barium silver nitride (Ba4Ag2N) (I4/mmm); r2SCAN; plasma frequency ω_p: 2.25 eV; √⟨v_F²⟩: 3.75 ×10⁵ m/s; ρ·λ: 38.6 ×10⁻¹⁶ Ω m²; minimum plasma energy ħω_p: 1.63 eV; highest plasma frequency ω_p in any direction: 2.51 eV; figure of merit ρλ along the optimal transport axis: 32.8 ×10⁻¹⁶ Ω m²
P63mc GaN(10-10) on F-43m SiC(110), fit 3; r2SCAN+rVV10; interfacial work of separation: 2.85 J/m^2; shortest film–substrate distance: 1.59 Å; dipole potential step across the interface: -0.875 eV
ordered Sn0.5Ge0.5Se0.5S0.5 (P21/m); r2SCAN+rVV10; net spin moment: 0.00 μ_B/atom
AgAlSiSe4 (I-4), conduction-band electrons; HSE06+SOC; thermoelectric power (TEP) at room temperature with doping of 1e+18 per cubic centimetre: -329 μV K⁻¹; thermoelectric power (TEP) at room temperature with doping of 1e+19 per cubic centimetre: -150 μV K⁻¹; thermoelectric power (TEP) at room temperature with doping of 1e+20 per cubic centimetre: -69 μV K⁻¹; thermoelectric power (TEP) at room temperature with doping of 1e+21 per cubic centimetre: -43 μV K⁻¹
iron tantalum oxide (Fe2Ta2O7) (C2/m); r2SCAN+U; mean atomic volume: 13.9 Å^3/atom
Cr-Mn-Fe compound CrMnFe (I4mm); r2SCAN; nearest-neighbour Cr–Fe distance: 2.51 Å; nearest-neighbour Cr–Mn distance: 2.54 Å
thallium chromium plutonium telluride (Tl3Cr2PuTe6) (C2/m); r2SCAN+rVV10; magnetic moment at the Cr site: 3.28 μB; magnetic moment at the Pu site: 4.98 μB
La2SiO5(010)/WS2(0001); r2SCAN+rVV10 with HSE06 band edges; valence band offset (film relative to the substrate): -1.57 eV; conduction band offset (film relative to the substrate): 3.17 eV
YSb3S6 (P21/m); r2SCAN+rVV10; G: 20.2 GPa; tensile modulus: 50.7 GPa; ν: 0.26; volumetric mass density: 4.40 g/cc; bulk modulus under hydrostatic loading: 31.6 GPa; universal elastic anisotropy index: 1.4
molybdenum ruthenium silicide (MoRu5Si4) (P4/mmm); PET-MAD-S 1.6 (machine-learned potential); incompressibility: 235 GPa
Pt3Au3NiSn (Amm2), on the lattice of Pd3Pt3NiSn; PBEsol+DMFT; max. long-lived d moment (PM state): 0.784 μB; maximum short-time (τ = 0) d-shell moment: 1.033 μB
La-Ni-Zn compound La4NiZn (F-43m); r2SCAN; ε′(633 nm): -15; absorptive part ε_2 of the complex permittivity for 633 nm light: 22
Ca2InAlF8 (P2/m); r2SCAN+SOC; r²SCAN energy gap with spin-orbit interaction: 2.43 eV
barium tungsten oxide (Ba2WO5) (Pnma); HSE06; calculated smallest direct gap: 4.34 eV [expt.: band gap 3.9 eV (powder, UV-vis diffuse reflectance)]
Hf-Ga-Al compound HfGa2Al6 (C2/m); r2SCAN; principal EFG component V_zz at the Hf site: -13.4 ×10²¹ V/m²; hafnium electric field gradient (EFG) asymmetry parameter: 0.31; magnitude of C_Q(Hf): 1088 MHz; position of the highest-frequency peak in the hafnium NQR spectrum: 231 MHz; principal EFG component V_zz at the Ga site: 6.14 ×10²¹ V/m²; gallium electric field gradient (EFG) asymmetry parameter: 0.18
magnesium gallium tantalum nitride (Mg2GaTaN4) (Pmn21), 300 K; r2SCAN; κ_lat: 48 W m⁻¹ K⁻¹; isotopically pure lattice thermal conductivity: 50 W m⁻¹ K⁻¹; κ_lat (grain size 100 nm): 16 W m⁻¹ K⁻¹; thermal diffusivity of the lattice: 21 mm²/s; isochoric heat capacity per unit volume: 2.34 MJ/(m³ K); mode-heat-capacity-weighted average anharmonic linewidth as a percentage of frequency: 0.53
Sr-Au-Zn compound SrAu2Zn2 (I4/mmm); r2SCAN; formation energy: -0.56 eV atom⁻¹
amorphous Si93O7 at 2.376 g/cm³; r2SCAN+rVV10 (remark: a learned potential made the glass; this method failed its lab check; its conductivities tend to be low); harmonic Allen-Feldman heat conductivity at room temperature: 0.731 W m⁻¹ K⁻¹; D_th at room temperature: 0.425 mm²/s
CoCm2(SO4)2(TeO3)2 (P-1); r2SCAN+U; mean Bader effective charge Q_B of Co: 1.45 e; mean net Bader charge per curium atom: 2.27 e; mean Bader effective charge Q_B of Te: 2.40 e; mean Bader effective charge Q_B of S: 4.09 e; mean Bader effective charge Q_B of O: -1.35 e
Fe-Co compound Fe5Co4 (I4/mmm); r2SCAN; net spin moment: 2.39 μ_B/atom
Ac3Al4Sn2 (C2/m); r2SCAN; average Bader volume per Ac atom: 29.1 Å³; average Bader volume per Al atom: 22.9 Å³; average Bader volume per Sn atom: 39.9 Å³
ZnSiTeO6 (P-31c), 600 K; r2SCAN; 3rd-order/2nd-order force ratio in percent for thermal displacements with classical statistics: 15; four-phonon share of heat-carrying phonon scattering in per cent: 18; coherence contribution to lattice thermal conductivity in percent: 12
Ta4Ni3S16 (C2/m); r2SCAN+rVV10; plasma frequency ω_p: 0.98 eV; √⟨v_F²⟩: 2.11 ×10⁵ m/s; ρ·λ: 128 ×10⁻¹⁶ Ω m²; minimum plasma energy ħω_p: 0.31 eV; highest plasma frequency ω_p in any direction: 1.54 eV; figure of merit ρλ along the optimal transport axis: 59.6 ×10⁻¹⁶ Ω m²
ordered Mg0.25Hg0.5Cd0.25Se (I-42m), holes in the valence band; r2SCAN+SOC (remark: The undoped crystal's own electrons and holes change the coefficient by 10 μV/K or more up to 10¹⁸ per cm³ at 600 K and up to 10¹⁹ at 900 K, and the second set's often at heavier doping and lower temperature too. Those values, of which some even have their sign reversed, hang on the gap, and on giving electrons and holes the same relaxation time. r2SCAN usually makes a gap too narrow. HSE06 gives these bands a gap of 1.03 eV); thermoelectric power (TEP) at 900 K with doping of 1e+18 per cubic centimetre: -49 μV K⁻¹; thermoelectric power (TEP) at 900 K with doping of 1e+19 per cubic centimetre: 465 μV K⁻¹; thermoelectric power (TEP) at 900 K with doping of 1e+20 per cubic centimetre: 305 μV K⁻¹; thermoelectric power (TEP) at 900 K with doping of 1e+21 per cubic centimetre: 142 μV K⁻¹